At the DFT-HSE06 level, Cu2InGaSe3S in P1 shows a volume of 23 Å³/atom.
At the HSE06+D3(BJ) level, a two-dimensional crystal of HfZr2TiTe8 in P2/m (number of layers: 1) (remark: doubtful) shows a density of states within about 0.2 eV of the Fermi level of 0.171 states/eV per atom.
At the HSE06 with spin–orbit coupling level, n-type carriers in Sr4P2Te in Fd-3m shows a Seebeck coefficient at 300 K (doping 1e+18 per cm³) of -382 μV/K, a Seebeck coefficient at 300 K (doping 1e+19 per cm³) of -194 μV/K and a Seebeck coefficient at 300 K (doping 1e+20 per cm³) of -63 μV/K.
At the r2SCAN+rVV10 level, Cs2CuCdBr6 in I4/mmm shows a volume of 31 Å³/atom.
According to r2SCAN+rVV10, LiAgTcBr6 in P-31c has a hole mass (in the ab plane) of 2.5 m_e and a hole mass (along c) of 1.1 m_e.
At the DFT-r2SCAN level, MnSnSb in Fddd shows a nearest neighbours (Mn–Mn) of 2.77 Å, a nearest neighbours (Mn–Sb) of 2.86 Å and a nearest neighbours (Mn–Sn) of 2.90 Å.
At the DFT-r2SCAN level, CaO2 in Pna21 (remark: signs depend on the cell's orientation) shows a Pockels coefficient (r33) of -2.74 pm/V, a Pockels coefficient (r23) of -1.18 pm/V, a Pockels coefficient (r13) of -1.06 pm/V, a Pockels coefficient (r42) of -0.40 pm/V and a Pockels coefficient (r51) of -0.32 pm/V.
At the DFT-r2SCAN level, scheelite-type BaWO4 in I41/a (remark: without LO-TO splitting) shows a highest zone-center phonon of 938 cm-1. When it is measured, the highest zone-centre phonon is 924 cm⁻¹ (scheelite, tetragonal, powder, Raman).
At the r2SCAN+rVV10 level, chalcopyrite CdSnAs2 shows a vibrational free energy (50 K) of 25 meV/atom, a vibrational free energy (100 K) of 19 meV/atom, a vibrational free energy (200 K) of -5 meV/atom, a vibrational free energy (298 K) of -41 meV/atom, a vibrational free energy (600 K) of -194 meV/atom and a vibrational free energy (1000 K) of -457 meV/atom.
According to r2SCAN+rVV10, La4GeBiTe2 in P2/m has an interband ε2 (3 eV) of 8.9 and an interband ε2 (5 eV) of 9.5.
According to DFT-HSE06, CrSbS in P213 has a calculated band gap of 1.1 eV.
According to r2SCAN with spin–orbit coupling, B1 NaF has a valence split off energy of 0.062 eV, a valence spin splitting of 0.00 meV, a valence spin splitting coefficient α of 0.00 eV Å, a conduction spin splitting of 0.00 meV and a conduction spin splitting coefficient α of 0.00 eV Å.